{"compound": "trigonal selenium", "system": "under uniaxial strain of +1% in the [0001] direction", "lab value": "unstrained Se (P3121): thermal conductivity 4.52 W/(m K) (along c, 300 K, compiled reference value); unstrained Se (gray (trigonal), P3121): thermal conductivity 1.31 W/(m K) (in the basal plane, 298 K); unstrained Se (hexagonal, P3121): thermal conductivity 0.02 W/(cm K) (300 K)", "method": "rVV10", "lowest optical phonon at the zone centre (negative if imaginary) [cm⁻¹]": 112.8, "mean lattice thermal conductivity at 300 K [W/(m K)]": 2.741, "lattice thermal conductivity across the c axis at 300 K [W/(m K)]": 1.605, "lattice thermal conductivity along the c axis at 300 K [W/(m K)]": 5.014, "mean lattice thermal conductivity at 300 K with a single isotope of each element [W/(m K)]": 2.803}
{"compound": "Li2YbGeO2S2", "space_group": "C2", "method": "DFT-r2SCAN", "mean electron effective mass [m_e]": 0.44}
{"compound": "Ba1 Ce2 Fe1 S5", "space_group": "I4/mcm", "method": "DFT-r2SCAN", "mean electron effective mass [m_e]": 4.80}
{"compound": "In2 Sr1 Y1", "space_group": "P4/mmm", "method": "DFT-r2SCAN", "field gradient Vzz (In) [×10²¹ V/m²]": -3.84, "field gradient's asymmetry (In)": 0.58, "quadrupole coupling size (In) [MHz]": 71.7, "highest NQR line (In) [MHz]": 11.6}
{"compound": "Ac1 F8 Sb1", "space_group": "P21/m", "method": "DFT-r2SCAN", "electrons per atom (filled shells, Sb 5p)": 0.8, "band centre from the valence band top (filled shells, Sb 5p) [eV]": -4.85, "electrons per atom (filled shells, F 2p)": 5.6, "band centre from the valence band top (filled shells, F 2p) [eV]": -2.22}
{"compound": "Sr2Pd4As3P", "space_group": "P-4m2", "method": "DFT-r2SCAN", "electrons per atom (filled shells, Pd 4d)": 9.3, "band centre from the Fermi level (filled shells, Pd 4d) [eV]": -3.42, "electrons per atom (filled shells, As 4s)": 1.7, "band centre from the Fermi level (filled shells, As 4s) [eV]": -11.30, "electrons per atom (filled shells, As 4p)": 3.8, "band centre from the Fermi level (filled shells, As 4p) [eV]": -3.50}
{"compound": "Ba2 S5 W1", "space_group": "I4mm", "system": "hole carriers", "method": "r2SCAN + SOC", "remark": "The undoped crystal's own electrons and holes change the coefficient by 10 μV/K or more up to 10¹⁸ per cm³ at 600 K and up to 10¹⁹ at 900 K, and the second set's often at heavier doping and lower temperature too. Those values hang on the gap, and on giving electrons and holes the same relaxation time. r2SCAN usually makes a gap too narrow. HSE06 gives these bands a gap of 1.20 eV", "highest power factor over relaxation time (300 K) [×10¹⁰ W/(m K² s)]": 4.9, "highest power factor over relaxation time (600 K) [×10¹⁰ W/(m K² s)]": 16, "highest power factor over relaxation time (900 K) [×10¹⁰ W/(m K² s)]": 30}
{"compound": "Ca1 Pt2 Y1", "space_group": "Amm2", "method": "DFT-r2SCAN", "resistivity times mean free path along worst axis [×10⁻¹⁶ Ω m²]": 27.6}
{"compound": "ordered HgSe0.5S0.5", "space_group": "I-42d", "method": "r2SCAN + SOC", "remark": "The undoped crystal's own electrons and holes change the coefficient by 10 μV/K or more up to 10¹⁹ per cm³ at 300 K, up to 10²⁰ at 600 K and up to 10²⁰ at 900 K, and the second set's often at heavier doping and lower temperature too. Those values, of which some even have their sign reversed, hang on the gap, and on giving electrons and holes the same relaxation time. r2SCAN can close a real gap. HSE06 gives these bands a gap of 0.01 eV", "undoped conductivity over relaxation time (300 K) [×10¹⁸ per Ω m s]": 0.89, "undoped conductivity over relaxation time (600 K) [×10¹⁸ per Ω m s]": 2.3, "undoped conductivity over relaxation time (900 K) [×10¹⁸ per Ω m s]": 4.1}
{"compound": "C3 S3 Sc2 Y4", "space_group": "C2/c", "method": "DFT-r2SCAN", "energy above hull [meV/atom]": 51, "cohesive energy [eV/atom]": 6.18, "density [g/cm³]": 4.45}
{"compound": "As8 Cl8 F1 Ga8 Ge2 H9", "space_group": "P3m1", "method": "r2SCAN+rVV10", "volume [Å³/atom]": 21.0}
{"compound": "ordered AlP0.5Sb0.5", "space_group": "Pmc21", "system": "under uniaxial strain of +2.4% in the [001] direction", "method": "r2SCAN+D3(BJ)-ATM", "lowest optical phonon at the zone centre (negative if imaginary) [cm⁻¹]": 59.41}